Calculated properties

[PBEsol+DMFT] Zn2RhCu (P4mm): Sommerfeld constant = 4.104 mJ/(mol K²)
[PBEsol+DMFT] VW2Si3C6 (P3m1): Sommerfeld constant = 10.49 mJ/(mol K²)
[PBEsol+DMFT] Nb8Pd, (001) film, about 14 Å thick ({110} on the underlying cubic axes), with Zr for the outermost Nb: Sommerfeld constant = 30.960 mJ/(mol K²)
[PBEsol+DMFT] WNbC2 (Imm2, orthorhombic): Sommerfeld constant = 6.192 mJ/(mol K²)
[PBEsol+DMFT] Co5CuGa4 (P4/mmm): Sommerfeld constant = 21.98 mJ/(mol K²)
[PBEsol+DMFT] RuLiO3 (R3c, rhombohedral): Sommerfeld constant = 13.995 mJ/(mol K²)
[PBEsol+DMFT] VHfCo2 (P4/mmm, tetragonal): Sommerfeld constant = 46.40 mJ/(mol K²)
[PBEsol+DMFT] Cu6Co (R-3, rhombohedral): Sommerfeld constant = 31.794 mJ/(mol K²)
[PBEsol+DMFT] Ni4ZrSb (F-43m, cubic): Sommerfeld constant = 43.164 mJ/(mol K²)
[PBEsol+DMFT] Zr3Ti3Ga2 (P-6m2), on the lattice of Zr3Ti3Sn2: Sommerfeld constant = 20.648 mJ/(mol K²)
[PBEsol+DMFT] TiNiSi (P63mc): Sommerfeld constant = 2.565 mJ/(mol K²)
[PBEsol+DMFT] GaCo2Y3 (P4/mmm, tetragonal), (001) biaxial strain, ε = -2.25%: Sommerfeld constant = 24.882 mJ/(mol K²)
[PBEsol+DMFT] IrCo2Ni (P-6m2), (11-20) surface, 5.2 Å film: Sommerfeld constant = 126.76 mJ/(mol K²)
[PBEsol+DMFT] Ir3MoZr4 (I4/mmm, tetragonal): Sommerfeld constant = 8.400 mJ/(mol K²)
[PBEsol+DMFT] Ta2CoRu5 (I4/mmm), at 3 GPa: Sommerfeld constant = 26.848 mJ/(mol K²)
[PBEsol+DMFT] AgNi5Se (P4/mmm, tetragonal), cell parameters taken from Pd5AgSe: Sommerfeld constant = 142.17 mJ/(mol K²)
[PBEsol+DMFT] V3S2Te4 (P3m1, trigonal), cell parameters taken from Nb3S2Te4: Sommerfeld constant = 50.256 mJ/(mol K²)
[PBEsol+DMFT] Ag2Au2Ti7Zr (I4mm, tetragonal): Sommerfeld constant = 17.00 mJ/(mol K²)
[PBEsol+DMFT] PtMo (P4/mmm, tetragonal): Sommerfeld constant = 5.224 mJ/(mol K²)
[PBEsol+DMFT] Pd2Fe5Cr (I4/mmm, tetragonal), cell parameters taken from CrFe5Cu2: Sommerfeld constant = 76.640 mJ/(mol K²)
[PBEsol+DMFT] Mn (P6_3/mmc, hexagonal), (0001) facet, 4.0 Å thin film: Sommerfeld constant = 5.750 mJ/(mol K²)
[PBEsol+DMFT] NiCo3Zr4Si4 (I-42m, tetragonal), (001) biaxial strain, ε = +1%: Sommerfeld constant = 69.22 mJ/(mol K²)
[PBEsol+DMFT] VNb2Ti (F-43m, cubic): Sommerfeld constant = 29.260 mJ/(mol K²)
[PBEsol+DMFT] NbMo2WO8 (P2/m, monoclinic), cell parameters taken from WMo2VO8: Sommerfeld constant = 22.50 mJ/(mol K²)
[PBEsol+DMFT] NbWCN (Pm): Sommerfeld constant = 1.136 mJ/(mol K²)
[PBEsol+DMFT] MoP (P-6m2, hexagonal), sheared by +2.4% between the [11-20] and [0001] axes: Sommerfeld constant = 2.002 mJ/(mol K²); vs expt.: MoP (P-6m2): Sommerfeld coefficient 2.38 mJ/(mol K²) (from the heat capacity, on a single crystal)
[PBEsol+DMFT] IrRuZrSi2 (I-4m2, tetragonal), cell parameters taken from ZrRuCoSi2: Sommerfeld constant = 5.065 mJ/(mol K²)
[PBEsol+DMFT] Al3PdZr2 (R-3m, rhombohedral): Sommerfeld constant = 15.828 mJ/(mol K²)
[PBEsol+DMFT] FeIrScB2 (I-4m2, tetragonal): Sommerfeld constant = 25.440 mJ/(mol K²)
[PBEsol+DMFT] Ni8Ga2Sb (C2/m): Sommerfeld constant = 28.93 mJ/(mol K²)
[PBEsol+DMFT] AlMn (Pm-3m, cubic): Sommerfeld constant = 43.18 mJ/(mol K²)
[PBEsol+DMFT] TiSe2 (P6_3/mmc, hexagonal): Sommerfeld constant = 1.494 mJ/(mol K²)